Ba2Sc2Ge2O (I4/mmm) by r2SCAN+rVV10 → elastic shear modulus 34.7 GPa, tensile modulus 82.9 GPa, Poisson's ratio (μ) 0.20, calculated density 5.10 g cm⁻³, bulk modulus of elasticity 41.0 GPa, universal anisotropy index (5G_V/G_R + K_V/K_R − 6) 1.7
C18H10F2N2O4 (P2_1/c) by r2SCAN+rVV10 → formation energy relative to the convex hull 324 meV per atom, atomization energy per atom 5.40 eV atom⁻¹, calculated density 1.71 g cm⁻³
IrIn2SnBr (P4/mmm) by HSE06 → calculated bandgap 0.3 eV
LaPr2SmO4Se3 (Amm2) by r2SCAN shifted to the HSE06 gap → n(0) 2.59, ε_∞ 6.71, index of refraction at 589 nm 3.02, static electronic birefringence 0.919, 589 nm birefringence 1.729, threshold energy for direct absorption of 1 per micrometer 2.47 eV
MnSi4P5 (P1) by r2SCAN → calculated density 3.30 g cm⁻³, formation energy ΔE_cp relative to the most competing phases 88 meV per atom, atomization energy per atom 4.06 eV atom⁻¹
Tl2S (P31m) by r2SCAN+rVV10 → P_sp 3.5 μC cm⁻², barrier height for polarisation switching, upper bound 0.2 meV per atom, upper bound on the polar well depth 0.2 meV per atom, energy difference ΔE (non-polar reference minus polar structure) 0.2 meV per atom
zinc oxide, phosphorus interstitial defect (P_i) by r2SCAN with HSE06 band edges (remark: further charges may be stable) → E_c − ε(0/1+) 0.03 eV
Hf2IrAu3 (P4mm) by r2SCAN → closest Hf–Ir contact distance 2.79 Å, closest Hf–Au contact distance 2.80 Å, first-neighbor distance r(Au–Au) 2.84 Å, closest Ir–Au contact distance 2.84 Å
CsSc(HPO4)2 (P21/c) by r2SCAN → stiffness matrix element C46 -1.2 GPa
Ca2Cu4Zn3Ga (P-4m2) by r2SCAN → σ_abs/V for a small spherical nanoparticle in water at λ = 400–700 nm 25 μm²/μm³, σ_abs/V for a small spherical nanoparticle in water at λ = 700–1350 nm 2.3 μm²/μm³
La4C5Cl2 (C2/m) by r2SCAN → stiffness matrix element C11 103 GPa, stiffness matrix element C12 23.8 GPa, stiffness matrix element C13 52.0 GPa, stiffness matrix element C22 104 GPa, stiffness matrix element C23 41.4 GPa, stiffness matrix element C33 75.9 GPa
In0.4Sn0.31Si0.29O1.8 glass by r2SCAN with HSE06's shift (remark: a learned potential made the glass) → calculated Tauc gap 2.995 eV, index of refraction at 633 nm 1.903
ordered Sr0.5Ca0.5O (I4_1/amd) by PBEsol → arithmetic mean of the Voigt and Reuss shear moduli 67.31 GPa, E_VRH 165.9 GPa, elastic tensor component C11 200.2 GPa, elastic tensor component C12 51.33 GPa, elastic tensor component C13 53.98 GPa
NiAs-type nickel antimonide by r2SCAN → atomic volume 17 Å³/atom; vs measured: volume 17.28 Å³/atom (diffraction)
AgGaSeS (Cc) by r2SCAN with spin–orbit coupling → undoped thermopower at 600 K with ∇T along the direction of best electrical conduction -589 μV K⁻¹, undoped thermopower at 900 K with ∇T along the direction of best electrical conduction -474 μV K⁻¹, Seebeck coefficient S of the undoped material at 600 K along the axis of second-highest conductivity -868 μV K⁻¹, Seebeck coefficient S of the undoped material at 900 K along the axis of second-highest conductivity -562 μV K⁻¹, intrinsic S at T = 600 K along the principal axis with the smallest σ -777 μV K⁻¹, intrinsic S at T = 900 K along the principal axis with the smallest σ -524 μV K⁻¹
Ba2Ag3Zn4Al (P-4m2) by r2SCAN → Ba 5d partial density of states at the Fermi level per eV per Ba atom 0.91, Ag 4d partial density of states at the Fermi level per eV per Ag atom 0.039, Zn 3d partial density of states at the Fermi level per eV per Zn atom 0.006, Al 3p partial density of states at the Fermi level per eV per Al atom 0.73
indium formate (P6_3), oxygen vacancy (VO), site 6c at 0.15 0.54 0.93 by r2SCAN+rVV10 with HSE06 band edges (remark: further charges may be stable) → ε(0/2+) − E_v 2.40 eV, E_c − ε(0/2+) 4.40 eV
AgCu2SbTe4 (I-42m), at 2 GPa by optB86b-vdW → DOS within ~0.2 eV of E_F 0.207 states/eV per atom
MgGaVO4 (Imma) by r2SCAN+U → formation energy relative to the convex hull 0.0 meV per atom, calculated density 4.82 g cm⁻³
La2RhCu2 (C2/m) by r2SCAN → real part ε_1 of the complex permittivity for 633 nm light -0.78, dielectric loss factor ε″ at 633 nm wavelength 19
RbYO2 (R-3m), hydrogen interstitial defect (H_i) by HSE06 → ε(1−/1+) − E_v 3.72 eV, E_c − ε(1−/1+) 1.44 eV
wurtzite gallium arsenide, +3% biaxial strain in the (11-20) plane by GFN1-xTB (tight binding) → lowest optical-branch frequency at the BZ center (negative for an imaginary mode) 50.60 1/cm
AgSn2 (Pnnm) by WC → DOS within ~0.2 eV of E_F 0.411 states/eV per atom
Ba2NbO3N (Cmcm) by r2SCAN → atomic volume 16 Å³/atom